We ran HSE06 hybrid DFT on Ge2Rh8Sn (Immm) and found that its calculated band gap is 0.00 eV.
We ran HSE06 hybrid DFT on Cr2S3 (P2_1/m) and found that its calculated least direct gap is 2.07 eV. Experimentally, Cr2S3 (R-3) has a band gap of 0.98 eV (powder, UV-Vis absorption).
When I4In2LiTl (P2/m) is calculated with r2SCAN+rVV10, the calculated least direct gap with spin-orbit coupling is 1.29 eV.
When Ca5P8 (C2/m) is calculated with r2SCAN shifted to the HSE06 gap, the refractive index at long wavelengths is 2.87, the electronic permittivity is 8.24, the refractive index at 589 nm is 3.35, the birefringence at long wavelengths is 0.133, the birefringence at 589 nm is 0.201 and the onset of direct absorption at 1 per μm is 2.23 eV.
We ran HSE06 hybrid DFT on amorphous Si67Al33 oxynitride with 32% N (remark: a learned potential made the glass) and found that its calculated gap with tail states is 4.705 eV.
When amorphous Al67Hf17La16 oxynitride with 42% N is calculated with r2SCAN+rVV10 (remark: a learned potential made the glass), the density is 5.134 g/cm³, the Young's modulus is 143.831 GPa, the mean coordination of the cations is 4.806, the mean bond length is 2.054 Å and the formation energy is -2.535 eV/atom.
We ran r2SCAN meta-GGA on In5Mg (Cmmm) and found that its plasma frequency is 8.05 eV, its rms Fermi velocity is 12.4 ×10⁵ m/s, its resistivity times mean free path is 10.0 ×10⁻¹⁶ Ω m², its lowest plasma frequency is 7.41 eV, its highest plasma frequency is 8.46 eV and its resistivity times mean free path along best axis is 9.46 ×10⁻¹⁶ Ω m².
We ran r2SCAN+rVV10 on the trigonal Ge2As2Te5(0001)/orthorhombic BaCu2Se2(101) interface and found that its work of separation is 0.430 J/m² and its shortest distance across is 2.58 Å.
When Bi2ClO4Tm (P4/mmm) (at T = 300 K) is calculated with r2SCAN meta-GGA, the frequency below which heat is carried in 100 nm grains (50%) is 75 cm-1 and the frequency below which heat is carried in 100 nm grains (90%) is 335 cm-1.
When the D0a TaNi3(100)/orthorhombic SrCaSi(100) interface is calculated with r2SCAN+rVV10, the shortest distance across is 2.75 Å and the interface dipole is 2.95 eV.
When Ag2GeO3 (P2_12_12_1) is calculated with r2SCAN meta-GGA, the mean on site force constant (Ag) is 88 N/m, the mean on site force constant (Ge) is 541 N/m and the mean on site force constant (O) is 231 N/m.
We ran r2SCAN meta-GGA on Ba4Sr3Ca2 (C2/m) and found that its net magnetic moment is 0.01 μB per atom.